Computed values

With a learned potential, harmonic, at constant volume, without any electrons' part, on a structure that the potential relaxed and DFT didn't, we obtain for LaTe in Fm-3m (element: La, at: L) a harmonic heat capacity at 298 K by a learned potential of 48.8 J/(mol K).

Calculations on Sc2NiAgC in P4/mmm with DFT (r2SCAN) yield a convex hull distance ΔE_hull of 62 meV atom⁻¹, a cohesive energy of the solid of 5.05 eV/atom, a DOS at E_F of 0.54 per eV per atom, an unrenormalized Sommerfeld coefficient γ_0 of 6.35 mJ/(mol K²) and a density ρ of 5.77 g/cm³.

Calculations on NiCu5Zn6 in Cmmm with DFT (r2SCAN) yield a convex hull distance ΔE_hull of 6 meV atom⁻¹, a cohesive energy of the solid of 2.87 eV/atom, a DOS at E_F of 0.28 per eV per atom, an unrenormalized Sommerfeld coefficient γ_0 of 7.8 mJ/(mol K²) and a density ρ of 8.66 g/cm³.

Calculations on Co2Si in Fm-3m with PBEsol+DMFT yield an electronic specific heat coefficient C_el/T of 16.923 mJ/(mol K²).

Calculations on BaAu2ZnGa in I-4m2, tetragonal with DFT (r2SCAN) yield a convex hull distance ΔE_hull of 20 meV atom⁻¹, a cohesive energy of the solid of 3.22 eV/atom, a DOS at E_F of 0.43 per eV per atom, an unrenormalized Sommerfeld coefficient γ_0 of 5.10 mJ/(mol K²), a density ρ of 9.62 g/cm³ and a DFT+SOC formation energy of -0.601 eV/atom.

Calculations on AgInSeS in Cc, monoclinic with r2SCAN+rVV10, harmonic, at constant volume yield a C_v (r2SCAN, harmonic, T = 298 K) of 94.0 J/(mol K).

Calculations on Sc10C3Sb4 in I4/mmm, tetragonal with DFT (r2SCAN) yield a convex hull distance ΔE_hull of 0.0 meV atom⁻¹, a cohesive energy of the solid of 5.25 eV/atom, a DOS at E_F of 0.71 per eV per atom, an unrenormalized Sommerfeld coefficient γ_0 of 28.6 mJ/(mol K²), a density ρ of 4.89 g/cm³ and a DFT+SOC formation energy of -0.935 eV/atom.

With PBEsol+DMFT, we obtain for TiGaAl2 in I4/mmm, tetragonal an electronic specific heat coefficient C_el/T of 4.040 mJ/(mol K²).

With PBEsol+DMFT, we obtain for LaNiO2 in P4/mmm, tetragonal an electronic specific heat coefficient C_el/T of 29.448 mJ/(mol K²).

With DFT (r2SCAN), we obtain for SrMn2B6 in Immm a convex hull distance ΔE_hull of 83 meV atom⁻¹, a cohesive energy of the solid of 5.44 eV/atom, a DOS at E_F of 0.19 per eV per atom, an unrenormalized Sommerfeld coefficient γ_0 of 4.14 mJ/(mol K²) and a density ρ of 5.03 g/cm³.

With PET-OMAD-S (machine-learned potential), we obtain for SiGe in P-6m2 a lowest optical-branch frequency at the BZ center (negative for an imaginary mode) of 67.29 cm-1, an average linear thermal expansion coefficient at room temperature of 2.978 10⁻⁶/K, a CTE perpendicular to c at room temperature of 3.857 10⁻⁶/K, an α_c at room temperature of 1.221 10⁻⁶/K, a mean Gruneisen parameter ⟨γ⟩ (300 K) of 0.397 and a molar heat capacity at constant pressure and 300 K of 43.36 J/(mol K).

Calculations on BiCuO2 in P21/m, monoclinic with r2SCAN+rVV10 yield an entropy of lattice vibrations at 50 K of 14.4 J/(mol K), an entropy of lattice vibrations at 100 K of 39.2 J/(mol K), an entropy of lattice vibrations at 200 K of 80.4 J/(mol K), an entropy of lattice vibrations at 298 K of 112.0 J/(mol K), an entropy of lattice vibrations at 600 K of 174.8 J/(mol K) and an entropy of lattice vibrations at 1000 K of 224.4 J/(mol K).

With DFT (r2SCAN), we obtain for V2CP MAX phase an entropy of lattice vibrations at 50 K of 1.2 J/(mol K), an entropy of lattice vibrations at 100 K of 9.2 J/(mol K), an entropy of lattice vibrations at 200 K of 38.0 J/(mol K), an entropy of lattice vibrations at 298 K of 64.8 J/(mol K), an entropy of lattice vibrations at 600 K of 124.8 J/(mol K) and an entropy of lattice vibrations at 1000 K of 173.2 J/(mol K).

With DFT (r2SCAN), we obtain for InAs in P42/mnm, tetragonal a lowest optical-branch frequency at the BZ center (negative for an imaginary mode) of 10.18 cm-1, an average linear thermal expansion coefficient at room temperature of 4.796 10⁻⁶/K, a mean Gruneisen parameter ⟨γ⟩ (300 K) of 0.575, a molar heat capacity at constant pressure and 300 K of 47.70 J/(mol K) and a standard entropy at 298.15 K of 78.14 J/(mol K). As measured, InAs (F-43m) has a linear thermal expansion coefficient of 4.52 10⁻⁶/K (300 K), a Grüneisen parameter of 0.54 (298 K) and a standard entropy of 75.7 J/(mol K) (single crystal, 298 K). As measured, InAs (cubic, F-43m) has a heat capacity of 47.78 J/(mol K).

Calculations on Ba2Ag4GeBi3 in P-4m2, tetragonal with r2SCAN+rVV10 yield a convex hull distance ΔE_hull of 72 meV atom⁻¹, a cohesive energy of the solid of 3.29 eV/atom, a DOS at E_F of 0.37 per eV per atom, an unrenormalized Sommerfeld coefficient γ_0 of 8.8 mJ/(mol K²), a density ρ of 8.54 g/cm³ and a DFT+SOC formation energy of -0.405 eV/atom.

With r2SCAN+rVV10, quasi-harmonic to first order, at constant pressure, with the electrons' part, if any, we obtain for CuAu-ordered Ga2SbAs in P-4m2 a constant-pressure heat capacity C_p at room temperature computed with the r2SCAN functional of 94.4 J/(mol K).

With DFT (r2SCAN), we obtain for LuNiAl2 in Cmcm, orthorhombic a constant-volume heat capacity at 50 K of 20.8 J/(mol K), a constant-volume heat capacity at 100 K of 51.6 J/(mol K), a constant-volume heat capacity at 200 K of 81.2 J/(mol K), a constant-volume heat capacity at 298 K of 90.4 J/(mol K), a constant-volume heat capacity at 600 K of 97.2 J/(mol K) and a constant-volume heat capacity at 1000 K of 98.8 J/(mol K).

Calculations on Hf5ZrC4 in C2/m, monoclinic with PBEsol, harmonic, at constant volume yield a constant-volume heat capacity at 298 K (PBEsol, harmonic approximation) of 199 J/(mol K).

Calculations on Sr2Rh4GeBi3 in P-4m2, tetragonal with DFT (r2SCAN) yield a convex hull distance ΔE_hull of 96 meV atom⁻¹, a cohesive energy of the solid of 4.10 eV/atom, a DOS at E_F of 0.58 per eV per atom, an unrenormalized Sommerfeld coefficient γ_0 of 13.7 mJ/(mol K²), a density ρ of 9.39 g/cm³ and a DFT+SOC formation energy of -0.457 eV/atom.

With DFT (r2SCAN), we obtain for C40 TaSi2 a superconducting gap Δ of 0.041 meV, a London penetration depth λ_L of 63 nm, a coherence length ξ of 1800 nm, a Sommerfeld constant γ including the electron-phonon factor (1 + λ) of 2.9 mJ/(K² mol of formula units), a density of states at the Fermi level for both spins of 0.30 per eV per atom and a plasma energy ħω_p of 3.7 eV. Experiment gives it a Sommerfeld coefficient of 3.21 mJ/(mol K²) (low-temperature specific heat) and a plasma energy of 2.7 eV (optical).

Calculations on K4Li4SeS3 in I4mm, tetragonal with DFT (PBEsol) yield an orientationally averaged electronic relative permittivity ε_r,∞ of 3.845, an average linear thermal expansion coefficient at room temperature of 27.20 10⁻⁶/K, a mean Gruneisen parameter ⟨γ⟩ (300 K) of 1.364, a molar heat capacity at constant pressure and 300 K of 281.8 J/(mol K), a standard entropy at 298.15 K of 363.4 J/(mol K) and a polarization-averaged long-wavelength refractive index of 1.961.

With r2SCAN+rVV10, we obtain for Ba2AuSnSe5 in Cmc21 a cohesive energy of the solid of 3.99 eV/atom, a DOS at E_F of 0.22 per eV per atom, an unrenormalized Sommerfeld coefficient γ_0 of 4.59 mJ/(mol K²), a density ρ of 6.39 g/cm³ and a DFT+SOC formation energy of -1.186 eV/atom.

Calculations on RuO2 in P42/mnm (+3.38% shear strain between [100] and [001]) with PBEsol+DMFT yield an electronic specific heat coefficient C_el/T of 14.073 mJ/(mol K²). Measurements on RuO2 (P42/mnm) find a Sommerfeld coefficient of 5.13 mJ/(mol K²) (from 1.1 to 10 K, from the heat capacity, on a single crystal).

Calculations on Ba2CoNaN in P4/mmm, tetragonal with PBEsol+DMFT yield an electronic specific heat coefficient C_el/T of 14.450 mJ/(mol K²).